DFT results

Within r2SCAN+rVV10, CsCl-type TlI is found to have a B/G ratio of 2.18, a longitudinal wave speed c_L of 2.24 km/s, a transverse acoustic velocity of 1.20 km/s, a Debye-averaged speed of sound of 1.34 km/s, a Debye characteristic temperature of 120 K and a minimum lattice thermal conductivity of 0.23 W m-1 K-1. As measured, TlI (Cmcm) has a Debye temperature of 103 K (polycrystal, calorimetric, specific heat at 1.7-20 K).
Ba3InAlGe2 in Imm2 was studied in r²SCAN (remark: metallic, and in good metals electrons carry most of the heat), where its B/G ratio equals 1.61, its longitudinal wave speed c_L equals 3.61 km/s, its transverse acoustic velocity equals 2.10 km/s, its Debye-averaged speed of sound equals 2.33 km/s, its Debye characteristic temperature equals 216 K and its minimum lattice thermal conductivity equals 0.42 W m-1 K-1.
Nb6InSi in Pm-3 was studied in r²SCAN (remark: metallic, and in good metals electrons carry most of the heat), where its B/G ratio equals 2.99, its longitudinal wave speed c_L equals 5.51 km/s, its transverse acoustic velocity equals 2.65 km/s, its Debye-averaged speed of sound equals 2.98 km/s, its Debye characteristic temperature equals 341 K and its minimum lattice thermal conductivity equals 0.89 W m-1 K-1.
Within r²SCAN, La2Pd6As3 in P-62m (remark: metallic, and in good metals electrons carry most of the heat) is found to have a B/G ratio of 2.96, a longitudinal wave speed c_L of 4.37 km/s, a transverse acoustic velocity of 2.11 km/s, a Debye-averaged speed of sound of 2.37 km/s, a Debye characteristic temperature of 263 K and a minimum lattice thermal conductivity of 0.66 W m-1 K-1.
Ba7Sr5 in C2/m was studied in r²SCAN (remark: metallic, and in good metals electrons carry most of the heat), where its B/G ratio equals 1.63, its longitudinal wave speed c_L equals 2.31 km/s, its transverse acoustic velocity equals 1.34 km/s, its Debye-averaged speed of sound equals 1.49 km/s, its Debye characteristic temperature equals 113 K and its minimum lattice thermal conductivity equals 0.18 W m-1 K-1.
Within r²SCAN, Th7Rh3 in P63mc (remark: metallic, and in good metals electrons carry most of the heat) is found to have a B/G ratio of 2.96, a longitudinal wave speed c_L of 3.10 km/s, a transverse acoustic velocity of 1.50 km/s, a Debye-averaged speed of sound of 1.68 km/s, a Debye characteristic temperature of 166 K and a minimum lattice thermal conductivity of 0.37 W m-1 K-1.
Within r2SCAN+U+rVV10, Co(SO4)2 in C2/m is found to have a B/G ratio of 1.90, a longitudinal wave speed c_L of 3.55 km/s, a transverse acoustic velocity of 1.98 km/s, a Debye-averaged speed of sound of 2.20 km/s, a Debye characteristic temperature of 285 K and a minimum lattice thermal conductivity of 0.79 W m-1 K-1.
L21 ScCo2Ga was studied in r²SCAN (remark: metallic, and in good metals electrons carry most of the heat), where its B/G ratio equals 1.36, its longitudinal wave speed c_L equals 5.38 km/s, its transverse acoustic velocity equals 3.28 km/s, its Debye-averaged speed of sound equals 3.63 km/s, its Debye characteristic temperature equals 456 K and its minimum lattice thermal conductivity equals 1.2 W m-1 K-1.
Within r²SCAN, AuIn5S8 in F-43m is found to have a B/G ratio of 3.44, a longitudinal wave speed c_L of 4.46 km/s, a transverse acoustic velocity of 2.04 km/s, a Debye-averaged speed of sound of 2.30 km/s, a Debye characteristic temperature of 241 K and a minimum lattice thermal conductivity of 0.59 W m-1 K-1.